Simulation summary

Q: What does PBEsol+SOC give for Fe3Ni5 (P4/mmm)?
A: The magnetic moment is 1.35 μB per atom.

Task: estimate the r2SCAN+U result for Cr(BF4)2 (C2/c).
Answer: magnetic moment 0.36 μB per atom

Task: estimate the r2SCAN result for TlV5S8 (Cm).
Answer: magnetic moment 0.14 μB per atom

Q: What does r2SCAN give for SrHf(BO3)2 (R-3)?
A: The magnetic moment is 0.00 μB per atom.

Task: estimate the TM result for PuSb (Fm-3m).
Answer: magnetic moment 2.50 μB per atom
In experiments on PuSb (Fm-3m), the saturation moment per atom is 0.34 μB (single crystal, 5 K, SQUID magnetization).

Task: estimate the r2SCAN result for Sc4AgAl3 (I4/mmm).
Answer: magnetic moment 0.00 μB per atom

Task: estimate the r2SCAN result for Mn4BAs2 (I4/mcm).
Answer: magnetic moment 1.74 μB per atom

Q: What does HSE06 give for Ti3ZnAl3Si2 (P-62m) (same cell size and shape as Sc3ZnAl3Si2)?
A: The magnetic moment is 0.33 μB per atom.

Task: estimate the r2SCAN+U result for ZnMnCr2O6 (R3).
Answer: magnetic moment 0.90 μB per atom

Task: estimate the r2SCAN result for LaCu3Al2 (Cmmm).
Answer: magnetic moment 0.00 μB per atom

Q: What does r2SCAN give for zircon-type TiSiO4?
A: The magnetic moment is 0.00 μB per atom.

Q: What does r2SCAN give for Cu3O2(PO4) (Cmc21)?
A: The magnetic moment is 0.00 μB per atom.